Computed values

We ran DFT-PBEsol on B7PSb6 [No. 119] (remark: without LO-TO splitting) and found that its highest optical phonon frequency at Γ is 650 cm-1. We ran DFT-HSE06 on K2TlVSe4 [No. 121] (-2% uniaxial deformation along [001]) (remark: without LO-TO splitting) and found that its highest optical phonon frequency at Γ is 384 cm-1. When C13H14Cl2CoN2 [Imm2] is calculated with r2SCAN+rVV10 (remark: without LO-TO splitting), the highest optical phonon frequency at Γ is 3450 cm-1. When ordered Hf2.5Ti0.5Rh2 [No. 123] is calculated with PET-OMat-S (machine-learned potential) (remark: without LO-TO splitting), the highest optical phonon frequency at Γ is 228 cm-1. We ran r2SCAN+rVV10 on In3AlSb4 [I-42m] (remark: without LO-TO splitting) and found that its highest optical phonon frequency at Γ is 305 cm-1. We ran DFT-PBEsol on Y2NiZn [No. 123] (remark: without LO-TO splitting) and found that its highest optical phonon frequency at Γ is 178 cm-1. We ran EAM (force field) on Pt3Cu [No. 139] (in the Co3Cu lattice) (remark: without LO-TO splitting) and found that its highest optical phonon frequency at Γ is 279 cm-1. In experiments on Ta3N5 (orthorhombic Ta3N5, Cmcm), the highest zone-centre phonon is 910 cm⁻¹ (film, 300 K, Raman spectroscopy). When orthorhombic Ta3N5 (ε_biax = +1.5% in the (010) plane) is calculated with DFT-PBEsol (remark: without LO-TO splitting), the highest optical phonon frequency at Γ is 871 cm-1.